Computed values

When Lu<sub>2</sub>SiBr<sub>2</sub> (#164) is calculated with r2SCAN+D4, the volume is 27.3 Å³ per atom.
When PaLiSeS<sub>2</sub> (#11) is calculated with r2SCAN, the volume is 22.9 Å³ per atom.
We ran r2SCAN+rVV10 on SnCdAg<sub>2</sub>Te<sub>4</sub> (#121) and found that its volume is 33.3 Å³ per atom.
When Ni<sub>2</sub>YbO<sub>4</sub> (#12) is calculated with PET-OMat-S (machine-learned potential), the volume is 12.1 Å³ per atom.
When Ru2HfSi (P4/mmm) is calculated with LDA, the volume is 14.1 Å³ per atom.
We ran r2SCAN+rVV10 on TmBi (Fm-3m) and found that its volume is 29.7 Å³ per atom.
Measurements on RbZn(HSeO3)2Cl (P2/c) find a volume of 15.89 Å³/atom (293 K, diffraction). We ran r2SCAN on RbZn(HSeO3)2Cl (P2/c) and found that its volume is 15.9 Å³ per atom.
As measured, YH2 (Fm-3m) has a volume of 11.71 Å³/atom (diffraction). When delta-YH2 (Fm-3m) is calculated with r2SCAN+D4, the volume is 11.6 Å³ per atom.
We ran MACE-MPA-0 (machine-learned potential) on Ru<sub>3</sub>Cr<sub>5</sub> (#123) and found that its volume is 12.7 Å³ per atom.
As measured, FeSn2 (I4/mcm) has a volume of 18.92 Å³/atom (295 K, diffraction). When CuAl2-type iron distannide is calculated with r2SCAN (remark: not the ground state), the volume is 19.3 Å³ per atom.
In the lab, GeSe (Pnma) shows a volume of 22.91 Å³/atom (diffraction). We ran r2SCAN+rVV10 on α-GeSe (Pnma) and found that its volume is 23.7 Å³ per atom.
We ran r2SCAN on CuSc<sub>3</sub>O (#221) and found that its volume is 16.1 Å³ per atom.
When RhLaGe<sub>3</sub> (#107) is calculated with r2SCAN+rVV10+SOC, the volume is 19.6 Å³ per atom.
We ran r2SCAN on GaLi<sub>3</sub>Cs<sub>2</sub>O<sub>4</sub> (#72) and found that its volume is 14.9 Å³ per atom.
We ran r2SCAN on Sn<sub>2</sub>STe (#26) and found that its volume is 30.2 Å³ per atom.
When MoWO6 (Pma2) is calculated with r2SCAN, the volume is 14.1 Å³ per atom.